First-principles data

| Crystal | Space group | Case | Theory | Remark | Volume [Å³/atom] | lab value |
|---|---|---|---|---|---|---|
| rhombohedral InZnAsO | R-3m, No. 166 | - | SevenNet-0 (machine-learned potential) | - | 17.6 | - |
| tetragonal Pt3Ge | I4/mcm, No. 140 | P = 9 GPa | MACE-MPA-0 (machine-learned potential) | - | 15.0 | - |
| rock salt CoO | Fm-3m, No. 225 | - | HSE06 hybrid DFT | - | 9.6 | volume = 9.65 Å³/atom (diffraction) |
| orthorhombic Zr2CB | Pmma, No. 51 | - | DFT (PBEsol) | - | 13.5 | - |
| orthorhombic CaCo2Tc2O8 | Imm2, No. 44 | - | r2SCAN+U | - | 12.5 | - |
| triclinic BaZnSi3O8 | P-1, No. 2 | - | r2SCAN meta-GGA | - | 14.6 | - |
| tetragonal FeNi6As | P4/mmm, No. 123 | - | r2SCAN meta-GGA | - | 11.1 | - |
| tetragonal Cs3AlF6 | I4/m, No. 87 | - | PET-MAD-S 1.6 (machine-learned potential) | - | 19.8 | Cs3AlF6 (Fm-3m): volume = 20.26 Å³/atom (diffraction) |
| orthorhombic Na5MnO4 | Pmn21, No. 31 | - | r2SCAN+U | - | 13.4 | - |
| CrFeIr2 | Pmmm | +1% biaxial strain in the (001) plane | r2SCAN meta-GGA | doubtful | 13.8 | - |
| orthorhombic ZrSi | Cmmm, No. 65 | - | DFT (PBEsol) | - | 17.5 | ZrSi (Cmcm): volume = 17.49 Å³/atom (diffraction) |
| tetragonal AlIrO4 | I41md, No. 109 | - | r2SCAN meta-GGA | - | 9.7 | - |